Simulation summary

Calculations on MnCo2Ge in Fm-3m (+2% biaxial strain in the (111) plane) with HISS yield a magnetic moment per atom of 2.0 μB per atom. As measured, unstrained MnCo2Ge (Fm-3m) has a saturation moment per atom of 1.272 μB (polycrystal, saturation magnetisation from M-H loops at 5 K).
Calculations on CaLa₇Y₄ in P1̄ with r2SCAN meta-GGA yield a magnetic moment per atom of 0.0 μB per atom.
With r2SCAN meta-GGA, we obtain for Sc₅Ga₂Sb₂ in Cmce a magnetic moment per atom of 0.1 μB per atom.
With r2SCAN+U, we obtain for Sr16Mn7HfMo8O48 in P-1 (remark: the magnetic order is undecided) a magnetic moment per atom of 0.0 μB per atom.
Calculations on La₂IrAl₃ in P6₃/mmc with r2SCAN meta-GGA yield a magnetic moment per atom of 0.0 μB per atom.
Calculations on Ra₂PaAmO₆ in Fm3̄m with r2SCAN meta-GGA yield a magnetic moment per atom of 0.0 μB per atom.
With r2SCAN meta-GGA, we obtain for dilithium oxide in Pn3̄m a magnetic moment per atom of 0.0 μB per atom.
With r2SCAN meta-GGA, we obtain for VNi₉Sb₂ in P4/mmm a magnetic moment per atom of 0.0 μB per atom.
Calculations on PbVO₂H in P4/mmm with GGA-PBEsol (remark: not the ground state) yield a magnetic moment per atom of 0.3 μB per atom.
Calculations on RbCoRuCl₆ in C2 with r2SCAN+U+rVV10 yield a magnetic moment per atom of 0.0 μB per atom.
With r2SCAN meta-GGA, we obtain for V3Zn4 in P63/m a magnetic moment per atom of 0.0 μB per atom.
With r2SCAN meta-GGA, we obtain for TiMnRh₂ in P4/mmm a magnetic moment per atom of 1.2 μB per atom.